formula  symmetry  system  functional  remark  result  experimental value
Tl2FeIrO6  R-3  -  r2SCAN+U  -  atomic volume 12 Å3/atom  -
Be3Al2Si6O18  P6/mcc  on the r2SCAN structure  G0W0 from r2SCAN  -  theoretical VBM–CBM gap 9.0 eV  band gap = 8.9 eV (single crystal, 300 K, estimate from VUV reflection and luminescence excitation spectra)
orthorhombic AlZn₅Y₆  Cmmm  -  r2SCAN  -  4d-projected local density of states at the Fermi level per eV per yttrium atom 1.35; 3d-projected local density of states at the Fermi level per eV per zinc atom 0.024; 3p-projected local density of states at the Fermi level per eV per aluminum atom 0.34  -
Y3Fe2Sn4  P-1  -  r2SCAN  -  elastic tensor component C24 5.7 GPa; elastic tensor component C25 5.1 GPa; elastic tensor component C26 -0.2 GPa; elastic tensor component C34 -14.2 GPa; elastic tensor component C35 -5.3 GPa; elastic tensor component C36 1.4 GPa  -
rhombohedral Sn₂LiAs₂  R3̄m  -  r2SCAN+rVV10  -  longitudinal elastic wave velocity 3.44 km s⁻¹; transverse sound velocity 1.81 km s⁻¹; Debye temperature T_D 202 K  -
tetragonal Pd₂Zr₂Ca  I4/mmm  -  HISS  -  frequency of the lowest Γ-point optical mode (negative values denote imaginary frequencies) 117.4 cm^-1  -
trigonal Mg₂SeS  P3m1  substitutional Cl on the S site (Cl(S)), under the most favorable growth conditions for the defect  r2SCAN with HSE06 band edges  further charges may be stable  formation energy for E_F in the middle of the band gap -0.22 eV  -
Hf2PdCu3  P4mm  -  PBEsol  without LO-TO splitting  maximum zone-center phonon frequency (no LO-TO splitting) 201 cm^-1  -
Fe2Co5Ni  I4/mmm  -  r2SCAN+SOC  -  m_L(Ni) with spins along the c direction 0.037 μ_B; orbital contribution to the Ni magnetic moment with spins oriented along the a axis 0.037 μ_B  -
cubic Laves phase Cr₂Hf(110) surface  -  a half layer of Cr termination above HfCr  r2SCAN  -  work function Φ 3.9 eV  -
4H SiC(10-10) on Cmcm CaPtO3(001)  -  -  r2SCAN+rVV10  -  shortest interatomic distance across the interface 1.46 angstrom  -
epsilon-iron  -  +2.4% shear, axes [112̄0] and [11̄00]  r2SCAN+rVV10  -  N(E) within ~0.2 eV of E_F 1.155 states/eV per atom; ⟨v_F⟩ 3.729 10⁵ m/s; ΔE vs. the undeformed cell 3.601 meV per atom; shear stress 4.887 GPa  -
TmCuO2  R-3m  -  HSE06  -  D_calc 7.49 g cm⁻³; ΔE vs. competing phases -10 meV per atom  -
laitakarite (Bi4Se3)  R-3m  -  r2SCAN+rVV10  -  volume-normalised absorption cross-section of a small spherical particle in water over 400–700 nm 7.8 μm²/μm³; volume-normalised absorption cross-section of a small spherical particle in water over 700–1350 nm 3.5 μm²/μm³  -
Fe5RuAl6  P2/m  -  r2SCAN  -  mean net atomic charge of Fe from Bader analysis -1.43 e; mean net atomic charge of Ru from Bader analysis -3.24 e; mean net atomic charge of Al from Bader analysis 1.73 e  -
tetragonal NbTaLi₂O₆  P4mm  hole transport  HSE06+SOC  -  (PF/τ)_max (300 K) 30 ×10¹⁰ W/(m K² s); (PF/τ)_max (600 K) 57 ×10¹⁰ W/(m K² s); (PF/τ)_max (900 K) 78 ×10¹⁰ W/(m K² s)  -
orthorhombic ZnCa₂O₃  Immm  hole transport  r2SCAN+SOC  -  thermoelectric power (TEP) at 300 K with doping of 1e+18 per cubic centimetre 777 μV K⁻¹; thermoelectric power (TEP) at 300 K with doping of 1e+19 per cubic centimetre 579 μV K⁻¹; thermoelectric power (TEP) at 300 K with doping of 1e+20 per cubic centimetre 382 μV K⁻¹; thermoelectric power (TEP) at 300 K with doping of 1e+21 per cubic centimetre 193 μV K⁻¹  -
orthorhombic Ca₂KBr₅  Immm  -  r2SCAN+rVV10 shifted to the HSE06 gap  -  refractive index extrapolated to infinite wavelength 1.80; optical permittivity ε_opt 3.24; refractive index at 589 nm 1.84; optical anisotropy Δn in the long-wavelength limit 0.032; birefringence Δn at 589 nm 0.036; ν_d 33  -
amorphous Si67La20Zr13 oxynitride with 35% N  -  -  r2SCAN+rVV10  a learned potential made the glass; this method failed its lab check; its conductivities tend to be low  Allen-Feldman thermal conductivity at 300 K 0.766 W/(m K); thermal diffusivity at 300 K 0.381 mm²/s  -
orthorhombic Cu₄Sc₃Si₄  Immm  -  r2SCAN  -  phonon energy at which the cumulative resistivity at 77 K reaches 50% of its total 16 meV  -
monoclinic GaZn₃Sr₃  C2/m  -  r2SCAN  -  maximum ρλ over the transport axes 59.5 ×10⁻¹⁶ Ω m²  -
rhombohedral Mg₂SrLi₂(011̄5) surface  R3̄m  -  r2SCAN  -  surface energy per unit area 0.5 J/m2  -
cubic Zr₂NiS₄  Fd3̄m  -  r2SCAN  -  dip position in the reflection spectrum 520 nm; reflectance at the dip 24 %  -
ZrS₂Br₂  -  substitutional Sb on the S site (Sb(S)) (site 1 of 2) in a sheet, with 25% antimony  PBEsol  doubtful  theoretical largest gap near E_F 0.870 eV  -
La3Cu2Zn7  R-3m  -  r2SCAN  -  mean net atomic charge of La from Bader analysis 1.19 e; mean net atomic charge of Cu from Bader analysis -0.40 e; mean net atomic charge of Zn from Bader analysis -0.40 e  -
tetragonal Pt₅MnAs  P4/mmm  -  r2SCAN  -  Fermi-level density of states g(E_F) in the presence of SOC 0.44 per eV per atom  -
tetragonal Ca₂BrClF₂  P4mm  -  HSE06  -  theoretical VBM–CBM gap 6.8 eV  -
orthorhombic InCaSrN  Cmcm  -  r2SCAN  -  5s orbital population per In atom (occupied states) 1.3; normalized first moment of the occupied In 5s projected density of states about E_F -5.10 eV; 5p orbital population per In atom (occupied states) 2.3; normalized first moment of the occupied In 5p projected density of states about E_F -1.58 eV; 2p orbital population per N atom (occupied states) 4.8; normalized first moment of the occupied N 2p projected density of states about E_F -1.14 eV  -
hexagonal Ti₄C₂AsP(112̄0) surface  P6̄m2  d_slab = 4.7 Å  r2SCAN+SOC  -  work function Φ 4.1 eV  -
hexagonal Au₃Ta  P6̄m2  -  PBEsol  -  ρ(300 K) 13 μΩ cm  -
orthorhombic AlIrCe  Pnma  -  r2SCAN  -  main component V_zz of the EFG tensor at Al -1.32 ×10²¹ V/m²; EFG asymmetry parameter η at the Al site 0.12; abs(C_Q) for Al 4.69 MHz; position of the highest-frequency peak in the aluminum NQR spectrum 1.40 MHz  -
rhombohedral GaPd₂Ba  R3̄m  -  r2SCAN  -  nearest-neighbour bond length d(Pd–Ga) 2.60 angstrom; nearest-neighbour bond length d(Ba–Pd) 3.30 angstrom  -